First-principles data

Experiment gives ZnSnAs2 (I-42d) a band gap of 0.7 eV. PBE0 gives chalcopyrite ZnSnAs2 (structure relaxed with r2SCAN+rVV10) a calculated energy band gap of 1.31 eV.
HSE06 gives AgScSnSeS2 (Cmcm, #63) a calculated energy band gap of 1.34 eV.
Measurements on Ti4O7 (phase not stated) find an optical gap of 0.25 eV (low-temperature phase, absorption onset near 5 um, optical absorption onset). HSE06 predicts that Magnéli phase Ti4O7 (structure optimized with r2SCAN+U) has a calculated energy band gap of 1.24 eV.
Measurements on Ta2O5 (phase not stated) find a band gap of 3.9 eV. PBEsol gives Ta2O5 (Cmmm, #65) a calculated energy band gap of 2.16 eV.
LDA predicts that Al4N2AsSb (P3m1, #156) has a calculated energy band gap of 0.00 eV.
HSE06 predicts that LiMgAlH6 (P321, #150) has a calculated energy band gap of 4.54 eV.
HSE06 gives MnFe2Co4Pd2 (P3m1, #156) a calculated energy band gap of 0.00 eV.
r²SCAN+U gives Cu5Mn2(PO4)4(OH)2 (P-1, #2) a calculated energy band gap of 1.37 eV.
HSE06 predicts that Ca3Ga2N4 (I4_1/acd, #142) has a calculated energy band gap of 2.79 eV.
HSE06 predicts that Rb2P3 (Fmmm, #69) has a calculated energy band gap of 1.35 eV.
rVV10+SOC gives WTa2S5Te (P3m1, #156) a calculated energy band gap of 0.00 eV.
HSE06 predicts that Hg2SSe (Pmn21) has a calculated energy band gap of 0.00 eV.
HSE06 gives C14H9O10S2Yb (P-1, #2) a calculated energy band gap of 3.31 eV.
LDA predicts that Fe8In (I4/mmm, #139) has a calculated energy band gap of 0.00 eV.
HSE06 predicts that NaBaScF6 (P-31c, #163) has a calculated energy band gap of 9.17 eV.
Experimentally, Sr2PbO4 (orthorhombic Pbam) has a band gap of 1.75 eV (powder, 300 K, UV-Vis diffuse reflectance). PBEsol predicts that Sr2PbO4 (P21/m) has a calculated energy band gap of 1.54 eV.